When ZnGeN2 (zinc germanium nitride) in #166 (ε_biax = -1% in the (0001) plane) is calculated with PBEsol on HSE06 bands with spin–orbit coupling, the orientation-averaged electron mobility at 300 K is 233.2 cm2/V·s, the average in-plane electron mobility at 300 K (strain plane) is 245.3 cm2/V·s, the μe,⊥(300 K) along the strain-plane normal is 208.9 cm2/V·s, the hole mobility μh at 300 K (averaged over directions) is 65.08 cm2/V·s, the mean in-plane hole mobility at 300 K (plane of strain) is 52.62 cm2/V·s and the hole mobility μ⊥ at 300 K (perpendicular to the strain plane) is 89.99 cm2/V·s. In the lab, ZnGeN2 (phase not stated) shows an electron mobility of 17 cm²/(V s) (highest obtained, unintentionally n-type, defective film on sapphire). We ran GGA-PBEsol on O8Rb3V in #121 and found that its directionally averaged long-wavelength refractive index is 1.731. When cubic perovskite lithium barium fluoride is calculated with HSE, the theoretical band gap is 8.73 eV. Experiment gives it an optical gap of 10.08 eV (single crystal, VUV absorption edge). When Mg3Zr in #221 is calculated with r²SCAN, the theoretical band gap is 0.00 eV. We ran r²SCAN on LiMnO4 (lithium permanganate) in #63 and found that its calculated density is 2.93 g/cc and its cohesive energy of the solid is 4.20 eV/atom. When a (001)-oriented film of AgMg2 (t ≈ 10 Å, outermost Mg atoms replaced with Li) is calculated with r²SCAN, the work function φ is 2.66 eV. We ran HSE on ClF6Li3 in #8 and found that its theoretical Eg (direct) is 5.87 eV and its calculated density is 2.46 g/cc. We ran r²SCAN on WC-type zirconium monotelluride (uniaxial strain ε = -2.4% along [0001]) and found that its average Poisson strain is 0.979 %. We ran r²SCAN on La2YS4 in I-42d and found that its calculated density is 5.14 g/cc, its E_hull (compound itself excluded from the hull) is 96 meV/atom, its cohesive energy of the solid is 5.79 eV/atom and its DOS(EF) is 0.84 per eV per atom. We ran r²SCAN on Tc3Al in P4/mmm and found that its ΔEf is -0.22 eV/atom. When CuPSe3 in #148 is calculated with r²SCAN, the calculated density is 4.80 g/cc, the E_hull (compound itself excluded from the hull) is 17 meV/atom, the cohesive energy of the solid is 3.10 eV/atom and the DOS(EF) is 0.45 per eV per atom. When CdZn2Zr4 in #65 is calculated with r²SCAN, the net magnetic moment μ is 0.00 Bohr magnetons per atom. When hexagonal sodium carbonate is calculated with HSE, the theoretical Eg (direct) is 4.99 eV, the calculated density is 2.38 g/cc and the E_hull (compound itself excluded from the hull) is 20 meV/atom. Experiment gives Na2CO3 (C2/m) a density of 2510 kg/m³, or 2.51 g/cm³ (323 to 373 K). When Cl3KSiSr3 in #221 is calculated with r2SCAN+rVV10, the calculated density is 3.02 g/cc, the E_hull (compound itself excluded from the hull) is 5 meV/atom and the cohesive energy of the solid is 3.79 eV/atom. When Ca4PdO6 in R-3c is calculated with r²SCAN, the calculated density is 4.33 g/cc, the E_hull (compound itself excluded from the hull) is -2 meV/atom and the cohesive energy of the solid is 5.22 eV/atom. We ran isotropic Eliashberg theory in r2SCAN on TiPtZn2 in F-43m and found that its isotropic Migdal–Eliashberg critical temperature is 0.3 K. When SrTiF6 (strontium hexafluorotitanate) in #148 is calculated with r²SCAN, the calculated density is 4.09 g/cc and the cohesive energy of the solid is 5.40 eV/atom. We ran DFT-LDA on rock-salt SrS in Fm-3m and found that its average volume per atom is 25.7 Å³/atom. When it is measured, the volume is 27.27 Å³/atom (diffraction). We ran r2SCAN+rVV10, averaged at 300 K on CrSCl (chromium sulfide chloride) in #109 and found that its average effective mass of holes is 4.09 m₀. We ran r2SCAN0 on thortveitite (Sc2Si2O7) in C2/m and found that its theoretical Eg (direct) is 7.78 eV, its calculated density is 3.44 g/cc and its E_hull (compound itself excluded from the hull) is -35 meV/atom. Measurements on it find a density of 3.39 g/cm³. When GdSF (gadolinium fluorosulfide) in #129 is calculated with GGA-PBE, the net magnetic moment μ is 0.00 Bohr magnetons per atom. We ran r²SCAN on AuCaSb in #186 and found that its calculated density is 7.90 g/cc, its cohesive energy of the solid is 3.61 eV/atom and its DOS(EF) is 0.02 per eV per atom. When Li6NS in #164 is calculated with r²SCAN, the average volume per atom is 15.3 Å³/atom. When Ca2Ga2H2Yb in #139 is calculated with GGA-PBE, the ΔEf is -0.50 eV/atom.